DFT results

When tetragonal rubidium indium hafnium oxide RbInHf$_{2}$O$_{6}$ [P4/mmm] is calculated with DFT-PBEsol, the incompressibility is 146 GPa.
We ran PET-OMAD-S (machine-learned potential) on tetragonal Ru-Ag-Cu compound Ru$_{3}$AgCu$_{2}$ [P4/mmm] and found that its lowest Γ-point phonon frequency excluding acoustic modes (imaginary reported as negative) is 70.36 cm-1.
When ZrCuSiAs-type MnLaAsO [P4/nmm] is calculated with DFT-HSE06, the theoretical VBM–CBM gap is 1.74 eV. Measurements on it find a band gap of 1.0 eV (approximate).
When Rb3Ac2PuSe6 [C2/m] is calculated with r2SCAN+rVV10 shifted to the HSE06 gap, the threshold energy for direct absorption of 1 per micrometer is 3.19 eV, the theoretical E$_{onset}$ − E$_{g}$ is 0.52 eV, the threshold energy for direct absorption of 10 per micrometer is 4.29 eV, the α$_{dir}$(589 nm) is 0.00 per μm and the ideal PCE at 0.5 μm absorber thickness (direct transitions only) is 1.3 %.
We ran DFT-r2SCAN on tetragonal strontium magnesium zinc oxide SrMgZn$_{2}$O$_{4}$ [I-42m] and found that its theoretical minimum direct band gap is 2.31 eV.
We ran r2SCAN+rVV10 on the Si-terminated CoSi(111) (FeSi structure)/Cu$_{3}$Au(111) interface and found that its separation work is 2.94 J m-2, its work of adhesion (capped at twice the metal surface energy) is 2.94 J m-2, its θ$_{c}$ is 36 deg and its equilibrium interfacial distance d$_{0}$ is 1.26 angstrom.
We ran DFT-r2SCAN on trigonal Mn$_{2}$FeC$_{6}$N$_{6}$ [P-31m] and found that its shortest C–N distance is 1.17 angstrom, its shortest Fe–C distance is 1.86 angstrom and its shortest Mn–N distance is 2.23 angstrom.
We ran r2SCAN+rVV10 on monolayer Bi$_{2}$Te$_{2}$Se stacked on monolayer HfNI (remark: unreliable, as it has next to no gap) and found that its binding energy per unit area is 14.25 meV Å⁻² and its interlayer distance d is 3.752 angstrom.
When rhombohedral magnesium nickel oxide MgNi$_{2}$O$_{3}$ [R3m] is calculated with r2SCAN+U, the formation energy per atom is -1.81 eV/atom.
When monoclinic PtS$_{2}$Cl$_{2}$ [C2/m] (+2.4% [010] uniaxial strain, lateral dimensions fixed) is calculated with HSE06+D3, the theoretical minimum vertical band gap is 1.261 eV, the E$_{strained}$ − E$_{unstrained}$ is 4.853 meV per atom and the σ (uniaxial, tension positive) is 3.147 GPa.
When CsRbCa2Bi2 [P4mm] is calculated with r2SCAN+SOC, the V/N is 44.4 Å³ per atom.
We ran r2SCAN+rVV10 on the trigonal La$_{2}$O$_{3}$(0001)/rhombohedral CsICl$_{2}$(10-11) interface and found that its ideal work of separation (W$_{sep}$) is 0.540 J m-2, its shortest distance across the interface is 1.99 angstrom and its interface dipole potential step ΔV is -1.53 eV.
When cubic TiBaO$_{3}$ is calculated with HISS, the V/N is 12.4 Å³ per atom. In the lab, it shows a volume of 12.87 Å³/atom (diffraction).
We ran DFT-r2SCAN on orthorhombic Mg-Zn-In compound Mg$_{6}$Zn$_{6}$In [Immm] and found that its number of electrons outside the atoms per formula unit is 0.12.
When hexagonal V$_{5}$Ge$_{3}$C [P6$_{3}$/mcm] is calculated with DFT-r2SCAN, the V/N is 12.7 Å³ per atom.
We ran DFT-r2SCAN on Ag2BrCl [Cmmm] (on the lattice of Na2BrCl) and found that its lowest Γ-point phonon frequency excluding acoustic modes (imaginary reported as negative) is 21.24 cm-1, its orientationally averaged electronic relative permittivity ε$_{r}$,∞ is 3.356 and its static refractive index n(0) averaged over directions is 1.832.